Formula & Space group & Case & Functional & Remark & Result & experimental value \\
\hline
Zn$_2$GeAs$_4$ & Pnma & - & r2SCAN meta-GGA & - & bulk over shear modulus 1.78; longitudinal sound speed 4.33 km/s; transverse sound speed 2.45 km/s; mean sound speed 2.73 km/s; Debye temperature 291 K; minimum lattice thermal conductivity 0.66 W/(m K) & - \\
Sc-Pt-Ag-Ga compound Sc$_4$Pt$_2$AgGa & R-3m & - & r2SCAN meta-GGA & - & unscreened plasma energy of free electrons 4.32 eV; least unscreened plasma energy over polarisations 4.11 eV; lowest plasmon 12.90 eV; plasmonic quality −ε1/ε2 at 633 nm 0.24; sunlight absorbed by an opaque piece 44 %; daylight through a 10 nm film 52 % & - \\
Tb-Au-In compound Tb$_2$Au$_2$In & P4/mbm & - & r2SCAN+rVV10 & - & shear modulus 35 GPa; Young's modulus 94 GPa & - \\
InCoTiS$_3$ (indium cobalt titanium sulfide) & P2$_1$/m & zirconium dopant on a titanium site, 1/6 substitution & r2SCAN meta-GGA & - & density of states within about 0.4 eV of the Fermi level 0.246 states/eV per atom; spin polarisation near the Fermi level -45.53 %; net spin moment of the cell 11.45 μB; largest spin moment on one atom 1.912 μB & - \\
beta-InSe & P63/mmc & +1% uniaxial strain along [1-100] & HSE06+D3 & without LO-TO splitting & highest zone-center phonon frequency 228 cm⁻¹ & unstrained InSe (P63/mmc): highest zone-centre phonon 227 cm⁻¹ (micro-Raman at room temperature) \\
YAuSn & P63mc & electrons & HSE06 + SOC & - & Seebeck coefficient at 300 K (doping 1e+18 per cm³) -15 μV/K; Seebeck coefficient at 300 K (doping 1e+19 per cm³) -15 μV/K; Seebeck coefficient at 300 K (doping 1e+20 per cm³) -18 μV/K; Seebeck coefficient at 300 K (doping 1e+21 per cm³) -24 μV/K & - \\
YPd$_4$Sb$_2$ (yttrium palladium antimonide) & P4$_2$/mnm & - & r2SCAN meta-GGA & - & density of states within about 0.4 eV of the Fermi level 0.482 states/eV per atom & - \\
Na$_2$TlNbSe$_4$ (sodium thallium niobium selenide) & Fmm2 & - & HSE06 hybrid DFT & - & calculated least direct gap 2.17 eV; calculated band gap with spin-orbit coupling 2.12 eV; calculated least direct gap with spin-orbit coupling 2.12 eV & - \\
Y$_3$Zr$_2$TaN$_6$ (yttrium zirconium tantalum nitride) & C2/m & - & r2SCAN meta-GGA & - & volume 13 Å³ per atom & - \\
RbMo(SO₄)₂ & P3̄ & 300 K & r2SCAN+U & - & isochoric heat capacity 1.86 MJ/(m³ K) & - \\
LiBaAuS$_2$ (lithium barium gold sulfide) & P2/c & - & r2SCAN+rVV10 & - & energy above hull 35 meV/atom; cohesive energy 4.20 eV/atom; density 5.57 g/cm³; formation energy with spin-orbit coupling -1.436 eV/atom & - \\
Hf-Mo-Be compound HfMo$_2$Be$_9$ & R-3m & - & r2SCAN meta-GGA & - & mean interband ε2 from 800 to 2500 nm 44 & - \\
Ba$_2$Au$_3$Ga$_4$Ge (barium gold gallium germanide) & P-4m2 & - & r2SCAN meta-GGA & - & width of hyperbolic range 0.00 eV; mean interband ε2 from 800 to 2500 nm 46 & - \\
Cu2In2TeS3 & C2 & F on Te's site & r2SCAN with HSE06 band edges & further charges may be stable & transition level above valence band (+1/-1) 0.98 eV; transition level below conduction band (+1/-1) 0.06 eV & - \\
Ge$_2$ON$_2$ & Cmc2$_1$ & nitrogen interstitial & HSE06 hybrid DFT & further charges may be stable & transition level above valence band (-1/-3) 4.07 eV; transition level below conduction band (-1/-3) 0.36 eV & - \\
Ba$_5$As$_2$O$_2$ & Ima2 & - & r2SCAN+rVV10 and r2SCAN & - & largest longitudinal e 0.74 C/m²; largest longitudinal d 21.7 pC/N; largest shear d 31.0 pC/N; size of hydrostatic d 0.8 pC/N; largest longitudinal g 105 mV m/N; largest thickness coupling k2 4.5 % & - \\
melilite-type Y$_2$Be$_2$SiO$_7$ & - & - & r2SCAN meta-GGA & signs depend on the cell's orientation & ions' part of the Pockels coefficient (r41) -0.26 pm/V; ions' part of the Pockels coefficient (r63) -0.07 pm/V & - \\
monoclinic Ni$_3$Sn$_4$ (001)/orthorhombic Sb$_2$Se$_3$ (100) & - & - & r2SCAN+rVV10 with HSE06 band edges & this method failed a lab check: a barrier's change between two metals on one substrate & electron barrier 0.168 eV; hole barrier 1.17 eV & - \\
Mg$_{14}$FeCrO$_{16}$ (magnesium iron chromium oxide) & Pmmm & - & r2SCAN+U & - & shear modulus 118 GPa; Young's modulus 286 GPa; Poisson ratio 0.21; density 3.86 g/cm³; hydrostatic bulk modulus 167 GPa; universal anisotropy index 0.20 & - \\
face-centered cubic Ag (111)/orthorhombic RbO (011) & - & - & r2SCAN+rVV10 with HSE06 band edges & this method failed a lab check: a barrier's change between two metals on one substrate & electron barrier 2.65 eV; hole barrier 0.845 eV & - \\
melt-quenched amorphous Te$_{0.4}$Se$_{0.36}$Ge$_{0.24}$ & - & - & r2SCAN+rVV10 & a learned potential made the glass & density 4.86 g/cm³ & - \\
Zr4Hf4SiGe3 & I4mm & - & DFT-LDA & - & calculated band gap 0.0 eV & - \\
TlCaCo$_2$Cl$_8$ (thallium calcium cobalt chloride) & P-1 & Ca 2p3/2 XPS peak & HSE06 hybrid DFT & - & binding energy from the valence band top 344.21 eV & - \\
PrSF & P4/nmm & - & r2SCAN meta-GGA & - & rms displacement along one axis at 0 K (Pr) 0.033 Å; rms displacement along one axis at 0 K (S) 0.049 Å; rms displacement along one axis at 0 K (F) 0.060 Å & - \\
ferroelectric perovskite cadmium titanate & Pna2$_1$ & - & r2SCAN meta-GGA & - & energy above hull 26 meV/atom; cohesive energy 5.38 eV/atom; density 6.27 g/cm³ & CdTiO3 (orthorhombic, Pnma): density 6.5 g/cm³ (298 K) \\
BaCuScTe$_3$ (barium copper scandium telluride) & Cmcm & CB electrons & r2SCAN + SOC & The undoped crystal's own electrons and holes change the coefficient by 10 μV/K or more up to 10¹⁸ per cm³ at 300 K, up to 10¹⁹ at 600 K and up to 10²⁰ at 900 K, and the second set's often at heavier doping and lower temperature too. Those values, of which some even have their sign reversed, hang on the gap, and on giving electrons and holes the same relaxation time. r2SCAN usually makes a gap too narrow. HSE06 gives these bands a gap of 0.60 eV & highest power factor over relaxation time (300 K) 4.0 ×10¹⁰ W/(m K² s); highest power factor over relaxation time (600 K) 11 ×10¹⁰ W/(m K² s); highest power factor over relaxation time (900 K) 21 ×10¹⁰ W/(m K² s) & - \\
Fe-Rh-Pd compound Fe$_4$Rh$_2$Pd$_3$ & P-3m1 & - & r2SCAN meta-GGA & - & net magnetic moment 1.8 μB per atom & - \\
LaCuTa$_2$O$_7$Cl & P4/mmm & - & r2SCAN+U & - & volume 15 Å³ per atom & - \\
w-aluminum nitride & - & magnesium dopant on an aluminum site neighboring a hafnium dopant on an aluminum site & HSE06 hybrid DFT & - & transition level above valence band (+1/0) 0.23 eV; transition level below conduction band (+1/0) 5.37 eV; transition level above valence band (0/-1) 5.37 eV; transition level below conduction band (0/-1) 0.23 eV & - \\
CdIn$_2$SiAs$_4$ & I-42m & (102) facet & r2SCAN meta-GGA & - & adsorption energy of whole H2 in r2SCAN -0.06 eV & - \\
LiSiC$_2$ & I-4m2 & - & G0W0@r2SCAN & - & least direct gap by G0W0 from r2SCAN 3.31 eV; excess of the least direct gap over the band gap by G0W0 from r2SCAN 0.00 eV & - \\
Na$_2$CrCl$_2$F$_2$ & P-1 & - & r2SCAN+U & - & nearest neighbours (Cr–F) 1.95 Å; nearest neighbours (Na–F) 2.24 Å; nearest neighbours (Cr–Cl) 2.46 Å & - \\